Compound	Space group	System	Functional	Calculated Eg [eV]	measured
ScInAlN3	P3m1	+3% uniaxial strain along [0001]	HSE03	2.4	-
PaRhPd₂ intermetallic	#123	-	GGA-PBEsol	0.0	-
BaCoMnOSe₂	#11	-	HSE	2.9	-
B2 ScAg	#221	-	GGA-PBEsol	0.0	-
niobium monoxide	#221	-	GGA-PBEsol	0.0	band gap 0 eV (NaCl type, a metal, no gap)
barium copper selenide (BaCu₂Se₂)	#139	-1.5% biaxial strain in the (001) plane	HSEsol	1.3	unstrained BaCu2Se2 (Pnma): band gap 1.63 eV (diffuse reflectance)
LiInPo₂	#122	-	r2SCAN+rVV10	1.0	-
cadmium telluride (110)	-	4.7 Å film	HSE06@PBE	2.6	bulk CdTe (β, F-43m): band gap 1.44 eV (300 K)
strontium zinc arsenide (SrZn₂As₂)	#164	-	HSE06@PBE	1.1	-
L12 ScAl3	Pm-3m	at 10 GPa	GGA-PBEsol	0.0	-
indium(III) phosphide	-	-	GW (G0W0 from PBE)	1.2	band gap 1.3 eV (300 K)
aluminum gallium nitride (Al₂GaN₃)	#139	-	GGA-PBEsol	2.5	Al2GaN3 (alloy, P63mc): band gap 4.87 eV (film, optical transmittance and reflectance)
w-boron nitride	#186	-	GW (G0W0 from PBE)	6.7	BN (phase not stated): band gap 6.0 eV
Ta3Nb3CN2	P3	-	GGA-PBEsol	0.0	-
metaboric acid	#19	-	HSE	8.8	-
CaLa2GeBr4	P-3m1	-	HSE	0.7	-
Cs2InSbCl6	Fm-3m	-	HSE	0.7	-
NbSeBr	R3m	-	DD-r2SCANH with spin-orbit coupling	1.2	-
body-centered cubic vanadium	-	+0.5% uniaxial strain along [001]	GGA-PBE	0.0	unstrained V (Im-3m): band gap 0 eV (a metal, no gap)
NaGa3Te5	P1	-	HSEsol	1.9	-
scandium indium gallium nitride (Sc₂InGaN₄)	#166	-	GGA-PBEsol	1.6	-
CsKPbCl6	F-43m	-	HSEsol	2.6	-
CuAl5	P4/mmm	-	GGA-PBEsol	0.0	-
barium palladium telluride (BaPdTe₂)	#63	-	HSE	0.2	-